Calculated properties

Q: What does r²SCAN give for CuInSn6 (R-3) (-3.6% [1-100] uniaxial strain) (remark: doubtful)?
A: The atomic volume is 26.2 Å³ per atom.

Q: What does r²SCAN give for Nb2Ru5CuB2 (P4/mbm)?
A: The atomic volume is 12.6 Å³ per atom.

Q: What does r2SCAN+rVV10 give for Cs2InBr5 (I4mm)?
A: The atomic volume is 40.0 Å³ per atom.

Q: What does r2SCAN+rVV10 give for Tl3NpSe3 (P21/m)?
A: The atomic volume is 32.6 Å³ per atom.

Task: estimate the r²SCAN result for La2MgIr2 (C2/c).
Answer: atomic volume 23.4 Å³ per atom

Q: What does r2SCAN+D3(BJ)-ATM give for LaLuO3 (Pmn21)?
A: The atomic volume is 13.8 Å³ per atom.

Q: What does PET-OMAD-S (machine-learned potential) give for InAlPAs (P-4m2)?
A: The atomic volume is 24.0 Å³ per atom.

Task: estimate the r²SCAN result for SrCaCu2O4 (I4/mmm).
Answer: atomic volume 12.5 Å³ per atom

Task: estimate the r²SCAN result for Fe4PdPt15 (P4/mmm).
Answer: atomic volume 14.8 Å³ per atom

Q: What does SCAN+rVV10 give for O (Cmcm) (at 6 GPa)?
A: The atomic volume is 9.4 Å³ per atom.

Q: What does PBEsol give for Na2Li2SnO4 (C2/m)?
A: The atomic volume is 11.9 Å³ per atom.

Task: estimate the CHGNet 0.3.0 (machine-learned potential) result for Rh2O3(II)-type In2O3 (-1.5% [010] uniaxial strain).
Answer: atomic volume 12.8 Å³ per atom
In experiments on unstrained In2O3 (R-3c), the volume is 12.61 Å³/atom (diffraction).